| Crystal | Space group | Case | Method | Volume [Å³/atom] | experimental value |
|---|---|---|---|---|---|
| IrRbS<sub>2</sub> | R-3m | - | DFT (LDA) | 20.0 | - |
| Zn<sub>5</sub>Ag<sub>2</sub> | C2/m | - | DFT (r2SCAN) | 14.9 | - |
| MgGeN<sub>2</sub> | R-3m | (10-10) biaxial strain, ε = -3% | DFT-PBEsol | 9.0 | - |
| Pd<sub>2</sub>PTe<sub>2</sub> | P6<sub>3</sub>/mmc | - | r2SCAN+rVV10 | 20.8 | - |
| Ni2SiO5 | P21/c | - | r2SCAN+U | 9.9 | - |
| vacancy-ordered double perovskite SnCs<sub>2</sub>Br<sub>6</sub> | - | - | PBE0 | 38.4 | - |
| ordered CdTe<sub>0.75</sub>Se<sub>0.25</sub> | P-43m | - | r2SCAN+rVV10 | 33.0 | - |
| AlCr<sub>5</sub>V<sub>4</sub> | P4/mmm | - | DFT (r2SCAN) | 13.1 | - |
| PdFeBi<sub>2</sub>O<sub>6</sub> | P1 | - | r2SCAN+U+rVV10 | 12.8 | - |
| AgNdSrSe<sub>2</sub>S | Cmcm | - | r2SCAN+rVV10 | 25.3 | - |
| Bi2SeCl | R-3m | - | r2SCAN+rVV10 | 31.7 | - |
| MgHfAs | Fmmm | - | hybrid DFT (HSE06) | 20.2 | - |
| InGeTe<sub>2</sub> | R-3m | - | r2SCAN+rVV10 | 27.8 | - |
| NpAsS | P2<sub>1</sub>/m | - | DFT (r2SCAN) | 21.9 | - |
| LaCaSe<sub>2</sub> | P4/mmm | (001) biaxial strain, ε = -0.75% | HSEsol+SOC | 26.2 | - |
| Al<sub>2</sub>CuAgS<sub>4</sub> | I-4 | - | r2SCAN+rVV10 | 19.5 | - |
| Zn<sub>3</sub>Cu<sub>2</sub>Ni<sub>3</sub> | Immm | (001) biaxial strain, ε = -3% | DFT-PBEsol | 11.0 | - |
| tetragonal CeC<sub>2</sub> | I4/mmm | - | DFT-PBE | 15.0 | volume 16.21 Å³/atom (diffraction) |
| C6H11I3N2O | P21/c | at 2 GPa | B3LYP | 13.4 | C6H11I3N2O (P21/c) at ambient pressure: volume 13.64 Å³/atom (150 K, diffraction) |
| CdScTlF<sub>6</sub> | P312 | - | mBEEF | 19.0 | - |
| IrRuNiSi3 | Pm | - | DFT (r2SCAN) | 12.7 | - |
| Ba8AuIn2 | C2/m | - | r2SCAN+SOC | 44.8 | - |
| TaSi | Pnma | - | DFT (r2SCAN) | 15.2 | - |
| Sn<sub>4</sub>Pb<sub>2</sub>S<sub>4</sub>TeSe | Cm | m/n superlattice, m = 2, n = 2 | DFT-PBEsol | 27.5 | - |
| Pb<sub>2</sub>MgCaSr<sub>2</sub> | P2<sub>1</sub>/c | m/n superlattice, m = 2, n = 2 | DFT-PBEsol | 32.2 | - |
| CuHg2GaTe4 | I-42m | - | DFT (r2SCAN) | 31.2 | - |
| Ba2MgAu | P4/mmm | - | hybrid DFT (HSE06) | 37.0 | - |
| Ba3Pd8Au | R3m | - | DFT (r2SCAN) | 20.6 | - |
| BN | F-43m | - | AM05 | 5.9 | volume 5.91 Å³/atom (diffraction) |
| SnLaTe<sub>3</sub> | C2/m | - | r2SCAN+rVV10 | 35.5 | - |
| AgCo<sub>6</sub>Y<sub>12</sub> | Im-3 | - | DFT (r2SCAN) | 24.0 | - |
| WV<sub>12</sub>Ge<sub>3</sub> | Pmmm | - | DFT (r2SCAN) | 13.5 | - |